DFT results

AgBiZnO4 (space group Imma) by DFT (r2SCAN) => convex hull distance ΔE_hull 80 meV atom⁻¹, cohesive energy 3.47 eV/atom, DOS(E_F) 0.08 per eV per atom, γ_band 1.40 mJ/(mol K²), calculated density 7.69 g cm⁻³, energy of formation including the spin-orbit interaction -0.838 eV/atom
YRu3Si7 (space group R-3c) by DFT (r2SCAN) => convex hull distance ΔE_hull 107 meV atom⁻¹, cohesive energy 5.60 eV/atom, DOS(E_F) 0.47 per eV per atom, γ_band 12.1 mJ/(mol K²), calculated density 5.90 g cm⁻³
monoclinic La4Ag2N (space group C2/m) by DFT (r2SCAN) => convex hull distance ΔE_hull 13 meV atom⁻¹, cohesive energy 4.35 eV/atom, DOS(E_F) 0.69 per eV per atom, γ_band 11.34 mJ/(mol K²), calculated density 6.89 g cm⁻³
Y2Ni4ZnP3 (space group P-4m2) by DFT (r2SCAN) => convex hull distance ΔE_hull 41 meV atom⁻¹, cohesive energy 4.83 eV/atom, DOS(E_F) 0.43 per eV per atom, γ_band 10.0 mJ/(mol K²), calculated density 6.64 g cm⁻³
tetragonal Y2InGe2 (space group P4/mbm) by DFT (r2SCAN) => convex hull distance ΔE_hull 0.0 meV atom⁻¹, cohesive energy 4.49 eV/atom, DOS(E_F) 0.45 per eV per atom, γ_band 5.30 mJ/(mol K²), calculated density 6.38 g cm⁻³
tetragonal MgAu2Al (space group P4/mmm) by DFT (r2SCAN) => convex hull distance ΔE_hull 62 meV atom⁻¹, cohesive energy 3.51 eV/atom, DOS(E_F) 0.24 per eV per atom, γ_band 2.28 mJ/(mol K²), calculated density 11 g cm⁻³, energy of formation including the spin-orbit interaction -0.488 eV/atom
orthorhombic Ta5Sb (space group Cmmm) by DFT (r2SCAN) => convex hull distance ΔE_hull 71 meV atom⁻¹, cohesive energy 7.12 eV/atom, DOS(E_F) 0.67 per eV per atom, γ_band 9.48 mJ/(mol K²), calculated density 15.44 g cm⁻³, energy of formation including the spin-orbit interaction -0.075 eV/atom
orthorhombic Ti2ZrTaW4Si4 (space group Amm2) by PBEsol+DMFT => electronic specific heat coefficient 23.02 mJ/(mol K²)
marcasite FeTe2 (space group Pnnm) by DFT (r2SCAN) => entropy of lattice vibrations at 50 K 7.2 J/(mol K), entropy of lattice vibrations at 100 K 28.8 J/(mol K), entropy of lattice vibrations at 200 K 67.8 J/(mol K), entropy of lattice vibrations at 298 K 94.8 J/(mol K), entropy of lattice vibrations at 600 K 145.5 J/(mol K), entropy of lattice vibrations at 1000 K 183.3 J/(mol K); vs lab value: standard entropy = 100 J/(mol K) (298.15 K, evaluated compilation)
cubic perovskite PbMoO3 (space group Pm-3m) by PBEsol+DMFT => electronic specific heat coefficient 8.160 mJ/(mol K²)
MoCo5 (space group P-62m) by DFT (r2SCAN) => convex hull distance ΔE_hull 174 meV atom⁻¹, cohesive energy 4.70 eV/atom, DOS(E_F) 0.95 per eV per atom, γ_band 13.38 mJ/(mol K²), calculated density 9.55 g cm⁻³
monoclinic Ni4PdPt (space group C2/m) by DFT (r2SCAN) => convex hull distance ΔE_hull 38 meV atom⁻¹, cohesive energy 4.76 eV/atom, DOS(E_F) 1.20 per eV per atom, γ_band 16.98 mJ/(mol K²), calculated density 12.14 g cm⁻³, energy of formation including the spin-orbit interaction -0.025 eV/atom